Calculated properties

According to r2SCAN+rVV10, As2GeSe4 (R-3m) has a formation energy of -0.12 eV per atom.
At the r2SCAN+rVV10 level, V_C^0 in a sheet of CoC4N2H4Cl2 (26 atoms per supercell) shows a total spin moment m_s of the cell of 6 μ_B and a max. atomic spin moment m_s of 2.612 μ_B.
According to r2SCAN, La2P4PdPt3 (P-4m2) has an elastic constant C11 of 220 GPa, an elastic constant C12 of 110 GPa, an elastic constant C13 of 108 GPa, an elastic constant C33 of 242 GPa, an elastic constant C44 of 71.1 GPa and an elastic constant C66 of 50.6 GPa.
At the PBEsol level, NbO2 (Fm-3m) shows a calculated band gap E_g of 0.00 eV. When NbO2 (I41/a) is measured, the band gap is 0.88 eV.
At the r2SCAN level, KVO3 (P21/m) shows a convex hull distance ΔE_hull of 32 meV atom⁻¹, an atomisation energy per atom of 5.32 eV per atom and a crystallographic density D_x of 2.46 g/cc. When KVO3 (orthorhombic, Pbcm) is measured, the density is 2.9 g/cm³ (directly measured).
According to HSE06, AlS (Pnnm) has a calculated band gap E_g of 2.68 eV.
According to r2SCAN, the (221) surface plane of Cr3Si-type Mo3Os has a surface energy of 3.29 J/m2.
According to HSE06, the Bi 4f7/2 core level of SrBi2O6 (P-31m) has a binding energy below the valence band edge of 154.43 eV.
According to HSE06, CdGeO5Pb (C2/c) has a calculated band gap E_g of 2.26 eV.
According to r2SCAN+rVV10, AsMgSbSr2 (Cmc2_1) (600 K) has a phonon frequency below which 50% of the heat is carried for a grain size of 100 nm of 50 cm^-1 and a phonon frequency below which 90% of the heat is carried for a grain size of 100 nm of 106 cm^-1.
At the r2SCAN level, ordered Ba0.8Ca0.2Mg (P4/mmm) shows a ħω_p of 3.55 eV, a r.m.s. Fermi speed of 4.94 ×10⁵ m/s, a ρ·λ of 20.2 ×10⁻¹⁶ Ω m², a ħω_p,min of 3.23 eV, a largest intraband plasma frequency of 3.69 eV and a resistivity × MFP along the best axis of 18.2 ×10⁻¹⁶ Ω m².
According to r2SCAN, Ge6Ti2W (C222) has an intensity reflection coefficient at 450 nm of 54 %, an intensity reflection coefficient at 550 nm of 56 %, an intensity reflection coefficient at 633 nm of 55 % and an intensity reflection coefficient at 650 nm of 55 %.
According to r2SCAN+rVV10, CrP2RbSe7 (C2) has an electron effective mass at 7° from the normal to the bc plane of 0.82 mₑ, an electron effective mass along b of 1.3 mₑ and an electron effective mass along a direction 7° from [001] of 4.2 mₑ.
According to r2SCAN, delta-MoN (P6_3mc) has a bulk elastic modulus of 358 GPa. In experiments on it, the bulk modulus is 345 GPa (powder, synchrotron X-ray diffraction in a diamond anvil cell).
At the r2SCAN level, Ca6FGe2N (Fm-3m) shows an occupation n_4s per Ge atom of 1.7, a mean energy of the filled germanium 4s states measured from the valence band edge of -7.62 eV, an occupation n_4p per Ge atom of 4.4, a mean energy of the filled germanium 4p states measured from the valence band edge of -1.41 eV, an occupation n_2p per N atom of 4.9 and a mean energy of the filled nitrogen 2p states measured from the valence band edge of -3.01 eV.
According to HSE06, Cl7SeV3 (Cm) has a calculated band gap E_g of 2.29 eV.
According to r2SCAN, 121Sb Mössbauer spectroscopy of GaLa2Ni4Sb3 (P-4m2) has a site-averaged isomer shift δ_IS (rel. to InSb) of 2.09 mm/s.
According to r2SCAN, MgRu5V4 (P4/mmm) has a volume of 13.7 Å3/atom.
According to r2SCAN, Hf3OTa (Pm-3m) (+1.5% [110] uniaxial strain) (remark: without LO-TO splitting) has a highest Γ-point phonon frequency of 496 cm^-1.
According to r2SCAN, ordered Sr0.5Ca0.5NiIn2 (Amm2) has a real dielectric function ε_1(633 nm) of 0.61 and an absorptive part ε_2 of the complex permittivity for 633 nm light of 17.
At the r2SCAN+rVV10 level, AlFeH3 (Cmcm) shows a mean Fe Bader volume of 14.1 Å^3, a mean Al Bader volume of 4.9 Å^3 and a mean H Bader volume of 5.7 Å^3.
According to r2SCAN + spin-orbit coupling, free carriers (electrons) in BaPt (P6_3/mmc) (remark: The undoped crystal's own electrons and holes change the coefficient by 10 μV/K or more up to 10²¹ per cm³ at 300 K, up to 10²¹ at 600 K and up to 10²¹ at 900 K, and the second set's often at heavier doping and lower temperature too. Those values hang on the overlap, and on giving electrons and holes the same relaxation time. HSE06 gives these bands no gap) has a highest power factor normalised by the relaxation time at room temperature of 6.3 ×10¹⁰ W/(m K² s), a highest power factor normalised by the relaxation time at 600 K of 20 ×10¹⁰ W/(m K² s) and a highest power factor normalised by the relaxation time at 900 K of 26 ×10¹⁰ W/(m K² s).
At the r2SCAN level, Ba3In3Sn (C2/m) shows an electronic density of states N(E_F) with SO coupling of 0.53 per eV per atom.
According to HSE06, SrCdCl4 (I41/a) (temperature: 300) has a κ_ph at room temperature along the most thermally conductive direction, from the BTE at the HSE06 level of 0.83 W/(m·K), an orientation-averaged phonon thermal conductivity at room temperature excluding phonon-isotope scattering (BTE with the HSE06 hybrid functional) of 0.80 W/(m·K), a relative contribution of four-phonon processes to the scattering of heat-carrying modes at room temperature, from the Boltzmann transport equation with HSE06 of 16.4 %, a MFP below which phonons contribute 50% of κ_lat at room temperature (HSE06, BTE) of 8.7 nm, a lattice contribution to the a-axis thermal conductivity at room temperature (HSE06 + BTE) of 0.83 W/(m·K) and a κ_L along b at room temperature (BTE, HSE06) of 0.83 W/(m·K).
At the r2SCAN level, the (001) surface plane of MoO6Sn2 (P4_2/mnm) shows a VBM depth below vacuum of 4.07 eV.
At the r2SCAN level, C6HfPbSi2Ti8 (P3m1) shows a shear modulus of 107.5 GPa and a Young's modulus E of 268 GPa.
According to r2SCAN+rVV10, a-Se0.72As0.23Ge0.05 (remark: a learned potential made the glass; its conductivities tend to be high) has a Cahill-Pohl minimum thermal conductivity at room temperature of 0.25 W/(m·K), a Cahill–Pohl κ_min(T → ∞) of 0.25 W/(m·K), a longitudinal sound speed c_L of 2.10 km/s and a transverse sound velocity of 1.14 km/s.
According to r2SCAN with independent particles and r2SCAN's gap, α-O4SiZn2 (gap: own, wavelength: 589, thickness: 500) has a difference in optical absorption threshold between polarizations of 0.05 eV, a linear absorption coefficient at a wavelength of 589 nm of 0.00 per μm, a theoretical maximum solar cell efficiency for a film 500 nm thick of 0.2 %, an ε_∞ (IPA) of 3.00 and an Abbe coefficient of 33.6.
According to PBEsol, CsAgF6 (R-3) has a calculated smallest direct gap of 1.740 eV.
At the r2SCAN+rVV10 level, 6H-CdI2 (P3m1) shows an occupation n_4d per Cd atom of 10, a mean energy of the filled cadmium 4d states measured from the valence band edge of -7.71 eV, an occupation n_5p per I atom of 5.5 and a mean energy of the filled iodine 5p states measured from the valence band edge of -1.47 eV.
At the DD-RSH-CAM level, Mg on Lu's site in Lu3B5O12 (Pmna) (site 8i at 0.14 0.0 0.31) (remark: further charges may be stable) shows a (-1/0) acceptor level above the valence band of 2.05 eV and a (-1/0) acceptor level below the conduction band of 6.94 eV.
At the r2SCAN+rVV10 level, Ca3AsN (001) covered by WSi2 (001), coincidence cell 2 shows a closest atomic contact across the interface of 2.63 Å and an interface dipole of 2.45 eV.